Laboratory data

composition	unit cell volume (experimental) [Å³]
SrCu2O2 (I41/amd, 20 atoms per cell)	294.9
CoFeMnSi (F-43m, 16 atoms per cell, powder XRD)	181.3
Tl2CdSnTe4 (I-42m, 16 atoms per cell, 175 K, diffraction)	512.3
Mn5Si3 (P63/mcm, Z = 2, diffraction)	198.1
Sr3Cu8Sn4 (P63mc, Z = 2, X-ray diffraction)	594
CeTiGe3 (P63/mmc, 10 atoms per cell, powder X-ray diffraction)	199.8
C6H10N3Cl (C2/c, 160 atoms per cell, 273 K, diffraction)	1643
TiNi3 (D0_24, P63/mmc, 16 atoms per cell)	186.5
Fe2VAl (L2_1, Fm-3m, Z = 4)	191.3
Ba8Ag6Ge40 (clathrate type I, Pm-3n, Z = 1, 298 K)	1276
Bi12TiO20 (I23, Z = 2)	1053
MnO2 (β, rutile type, P42/mnm, 6 atoms per cell)	55.24